DFT results

GaCl3 (space group P-1) (at a pressure of 2 GPa) was studied in r2SCAN+rVV10, where its V/N equals 23.3 Å³/atom. Measurements on GaCl3 (C2/m) at ambient pressure find a volume of 29.31 Å³/atom (diffraction). Within r2SCAN+rVV10 shifted to the HSE06 gap, C14H18N4O2S2Si (space group C2) is found to have a direct absorption edge (α = 1 μm⁻¹) of 3.57 eV, a theoretical optical absorption onset relative to E_g of 0.07 eV, a direct absorption edge (α = 10 μm⁻¹) of 3.93 eV, an α_dir(589 nm) of 0.00 per μm and a photovoltaic efficiency limit of a 0.5 μm film from direct optical transitions of 1.0 %. LaSbO4 (space group I41/a) was studied in DFT-r2SCAN (remark: doubtful), where its directionally averaged hole effective mass (harmonic mean) equals 4.055 m_0. WMoCo (space group Fddd) was studied in DFT-r2SCAN, where its imaginary part of the interband dielectric function at 3 eV equals 25 and its imaginary part of the interband dielectric function at 5 eV equals 14. cubic RbMnF3 was studied in r2SCAN+U, where its vibrational Helmholtz free energy at 50 K equals 36 meV atom⁻¹, its vibrational Helmholtz free energy at 100 K equals 33 meV atom⁻¹, its vibrational Helmholtz free energy at 200 K equals 15 meV atom⁻¹, its vibrational Helmholtz free energy at 298 K equals -12 meV atom⁻¹, its vibrational Helmholtz free energy at 600 K equals -139 meV atom⁻¹ and its vibrational Helmholtz free energy at 1000 K equals -366 meV atom⁻¹. Within DFT-r2SCAN, TiVCrMn (space group P4mm) is found to have a Fermi-level density of states of 0.83 per eV per atom. Within r2SCAN+U and PBEsol+U, PtCrSbO6 (space group P42nm) is found to have a largest squared electromechanical coupling factor for thickness-shear vibration of 0.1 %, a maximum effective transverse piezoelectric stress constant of a clamped thin film of 0.12 C m⁻² and a highest piezoelectric harvester figure of merit of 0.15 GPa. Within r2SCAN+rVV10 with HSE06 band edges, Va_Hg in β-HgS (space group F-43m) (in the growth limit that most favours this defect) is found to have a defect formation energy with E_F halfway between the VBM and CBM of 1.10 eV. Within EAM (force field), TaPt2Ni (space group Pmmn) is found to have a lowest ω_opt(Γ) (< 0 if imaginary) of 56.52 1/cm. Within r2SCAN+U, Ag3CoF6 (space group P21/c) is found to have a number of electrons in occupied 4d states per Ag atom of 9.9, a silver 4d band centre (filled states only, valence band top at zero) of -0.89 eV, a number of electrons in occupied 3d states per Co atom of 6.7, a cobalt 3d band centre (filled states only, valence band top at zero) of -5.56 eV, a number of electrons in occupied 2p states per F atom of 5.7 and a fluorine 2p band centre (filled states only, valence band top at zero) of -4.02 eV. HfAu2 (space group I4/mmm) was studied in rev-vdW-DF2, where its V/N equals 18.3 Å³/atom. SrAg3Ge2 (space group C2/m) was studied in DFT-r2SCAN, where its reflectance (λ = 450 nm) equals 41 %, its reflectance (λ = 550 nm) equals 44 %, its reflectance (λ = 633 nm) equals 49 % and its reflectance (λ = 650 nm) equals 50 %. Within PET-MAD-S 1.6 (machine-learned potential), Sb4GaP3As2 (space group Cm) is found to have a lowest ω_opt(Γ) (< 0 if imaginary) of 28.37 1/cm. In3SeF7 (space group P3m1) was studied in r2SCAN+rVV10 and r2SCAN (remark: signs depend on the cell's orientation), where its piezoelectric modulus e15 equals 0.03 C m⁻², its piezoelectric modulus e22 equals -0.19 C m⁻², its piezoelectric modulus e31 equals -0.03 C m⁻² and its piezoelectric modulus e33 equals -0.02 C m⁻². Within DFT-HSE06, Hf3O3N2 (space group Cm) is found to have a theoretical smallest direct gap of 4.64 eV, a theoretical band gap with SOC of 4.38 eV and a theoretical minimum direct band gap with spin-orbit coupling of 4.59 eV. Within r2SCAN+rVV10, ordered K2.5Na0.5OBr (space group Amm2) is found to have a valence-band separation E_v1 − E_v2 of 0.00 eV.